Computed values

According to r2SCAN+rVV10, CsSrSbCl6 [P312, #149] has a calculated band-gap energy of 3.81 eV.
At the r2SCAN meta-GGA level, Ba2Rh6SnAs [R-3, #148] shows a calculated band-gap energy of 0.00 eV.
Experimentally, CeNbO4 (C2/c) has an optical gap of 3.25 eV (from a fit with excitons, not a Tauc plot, at room temperature, by diffuse reflectance, on a powder). At the HSE06 hybrid DFT level, CeNbO4 [I41/a] shows a calculated band-gap energy of 3.25 eV.
As measured, CuRh2Se4 (Fd-3m) has a band gap of 0 eV (a metal, no gap). According to HSE06 hybrid DFT, selenospinel CuRh2Se4 has a calculated band-gap energy of 0.00 eV.
At the LC-ωPBE level, La2Y2O4TeSe [Amm2, #38] (+2% equibiaxial strain in (001)) shows a calculated band-gap energy of 7.26 eV.
According to HSE06 hybrid DFT, Ba2UMg2As4 [C2/m, #12] has a calculated band-gap energy of 0.72 eV.
According to HSE06 hybrid DFT, Ta3Fe2Au [P4/mmm, #123] has a calculated band-gap energy of 0.00 eV.
Measurements on SbAs (R3m) find a band gap of 0 eV (metallic, no gap). At the HSE06 hybrid DFT level, SbAs [C2/m] shows a calculated band-gap energy of 0.00 eV.